{"compound": "NbSe4", "space_group": "P4/mcc, No. 124", "method": "r2SCAN meta-GGA", "compression modulus [GPa]": 56}
{"compound": "AlNi2MgY8", "space_group": "Imm2, No. 44", "method": "r2SCAN meta-GGA", "compression modulus [GPa]": 56}
{"compound": "Al2Pd5Y", "space_group": "I4/mmm, No. 139", "method": "r2SCAN meta-GGA", "compression modulus [GPa]": 148}
{"compound": "Ru2NaK3O8", "space_group": "C2/c, No. 15", "method": "r2SCAN meta-GGA", "compression modulus [GPa]": 30}
{"compound": "L12 Ni3Ge", "space_group": "Pm-3m, No. 221", "method": "r2SCAN meta-GGA", "compression modulus [GPa]": 215}
{"compound": "Zr2SbP", "space_group": "P63/mmc, No. 194", "method": "r2SCAN meta-GGA", "compression modulus [GPa]": 121}
{"compound": "Ca2ZnCdP2", "space_group": "Cm", "system": "1 + 1 superlattice", "method": "PET-OMat-S (machine-learned potential)", "compression modulus [GPa]": 52}
{"compound": "Pd2TiMg", "space_group": "Fm-3m, No. 225", "method": "r2SCAN meta-GGA", "compression modulus [GPa]": 139}
{"compound": "ZrYSb2", "space_group": "R-3m, No. 166", "method": "r²SCAN+rVV10", "compression modulus [GPa]": 82}
{"compound": "In5RhCe", "space_group": "P4/mmm, No. 123", "expt.": "bulk modulus 82.5 GPa (tetragonal HoCoGa5 type, single crystal, 300 K, resonant ultrasound spectroscopy)", "method": "DFT-LDA", "compression modulus [GPa]": 89}
{"compound": "Y4ScZn5", "space_group": "P4/mmm", "method": "r2SCAN meta-GGA", "compression modulus [GPa]": 68}
{"compound": "MoTi3N", "space_group": "Pm-3m, No. 221", "method": "r2SCAN meta-GGA", "compression modulus [GPa]": 199}
{"compound": "WHf2CaO8", "space_group": "Cmmm, No. 65", "method": "r2SCAN meta-GGA", "compression modulus [GPa]": 196}
{"compound": "Cu2Ga2Sn", "space_group": "P-3m1", "method": "HSE06 hybrid DFT", "compression modulus [GPa]": 73}
{"compound": "Al5CoMn4", "space_group": "P4/mmm, No. 123", "method": "r2SCAN meta-GGA", "compression modulus [GPa]": 98}
{"compound": "C13H16Ru", "space_group": "P-1, No. 2", "method": "r²SCAN+rVV10", "compression modulus [GPa]": 13}
{"compound": "Sr3Si4", "space_group": "Immm", "method": "r2SCAN meta-GGA", "compression modulus [GPa]": 53}
{"compound": "PtFe4Nb", "space_group": "F-43m, No. 216", "method": "r2SCAN meta-GGA", "compression modulus [GPa]": 201}
{"compound": "Al9Mn2Ca", "space_group": "P6/mmm, No. 191", "method": "r2SCAN meta-GGA", "compression modulus [GPa]": 77}
{"compound": "Ir2RuY4", "space_group": "R-3m, No. 166", "method": "r2SCAN meta-GGA", "compression modulus [GPa]": 105}
{"compound": "C7H14O6", "space_group": "C2, No. 5", "method": "r²SCAN+rVV10", "compression modulus [GPa]": 18}
{"compound": "Al3PtSc3Ge2", "space_group": "P-62m, No. 189", "method": "r2SCAN meta-GGA", "compression modulus [GPa]": 114}
{"compound": "Co7Pt", "space_group": "P-6m2", "method": "r2SCAN meta-GGA", "compression modulus [GPa]": 224}
{"compound": "ZnPdRhHf", "space_group": "I-4m2, No. 119", "method": "r2SCAN meta-GGA", "compression modulus [GPa]": 183}
{"compound": "Al2Te5", "space_group": "I4/m, No. 87", "method": "r²SCAN+rVV10", "compression modulus [GPa]": 23}
{"compound": "Ru2Ti", "space_group": "Fd-3m, No. 227", "method": "HSE06 hybrid DFT", "compression modulus [GPa]": 259}
{"compound": "Pt3Rh7", "space_group": "C2/m, No. 12", "method": "r2SCAN meta-GGA", "compression modulus [GPa]": 281}
{"compound": "SiBr3", "space_group": "C2/m, No. 12", "method": "r²SCAN+rVV10", "compression modulus [GPa]": 9}
{"compound": "ScGeSi", "space_group": "Cmcm", "method": "r2SCAN meta-GGA", "compression modulus [GPa]": 90}
{"compound": "In4Si", "space_group": "P-1", "method": "r2SCAN meta-GGA", "compression modulus [GPa]": 40}
{"compound": "BaZrB2O6", "space_group": "R-3c, No. 167", "method": "r²SCAN+rVV10", "compression modulus [GPa]": 102}
{"compound": "Zn2SiTe4", "space_group": "I-42m", "method": "r²SCAN+rVV10", "compression modulus [GPa]": 36}